Simulation summary

Stillinger-Weber (force field) gives cubic ZnS (-0.75% uniaxial deformation along [111]) a strain energy of 0.229 meV/atom and a stress along the uniaxial loading direction (positive for tension) of -0.465 GPa. PET-MAD-S 1.6+D3(BJ) (machine-learned potential) predicts that a freestanding sheet of ordered In₀.₅Ga₀.₅Se (P6₃mc) (3 layers thick) has a cleavage energy of 0.30 J/m². r²SCAN gives LuInGa2O6 (P-1) a volume per atom of 12.7 Å³/atom. r2SCAN+rVV10 predicts that Li₄RbSb₄ (Immm) has an α_sol (flat surface) of 44 %, a localised surface plasmon Q factor (−ε1/ε2) for 555 nm light of 2.41, a R at 555 nm of 40 % and a variation of reflectance R with polarisation at 555 nm of 84 points. r²SCAN gives SnNiNb (P6₃/mmc) a D_calc of 9.18 g/cm3, a cohesive energy (E_coh) of 4.95 eV atom⁻¹ and a DOS at EF of 0.683 per eV per atom. GGA-PBEsol gives ordered In₀.₇₅Ga₀.₂₅Sb (P-43m) an E_f of -0.08 eV atom⁻¹. In experiments on Ga2La (P6/mmm), the volume is 23.72 Å³/atom (293 K, diffraction). GGA-PBE predicts that Ga₂La (P6/mmm) has a volume per atom of 24.2 Å³/atom. When YNi2B2C (I4/mmm) is measured, a = 3.527, c = 10.553 Å (100 K). GGA-PBEsol predicts that YNi2B2C (I4/mmm) has a lattice constant a of 3.503 Å, a c-axis length of 10.32 Å, a D_calc of 6.292 g/cm3 and a ⟨dNN⟩ of 1.847 Å. r2SCAN+U gives Ca3MnSbF5 (P4/nmm) an E_f of -3.30 eV atom⁻¹. HSE predicts that Sc₂SrSe₄ (Cmcm) has a calculated band gap Eg of 1.35 eV. r²SCAN predicts that BaGa2Al2 (I4/mmm) has an α_sol (flat surface) of 41 %, a localised surface plasmon Q factor (−ε1/ε2) for 300 nm light of 0.78, a R at 300 nm of 64 %, a daylight transmittance at a film thickness of 10 nm of 13 % and a variation of reflectance R with polarisation at 300 nm of 2 points. r²SCAN predicts that NiTiSi (R3m) has a D_calc of 5.40 g/cm3, an energy above the convex hull of competing phases of 62 meV/atom, a cohesive energy (E_coh) of 5.47 eV atom⁻¹ and a DOS at EF of 0.07 per eV per atom.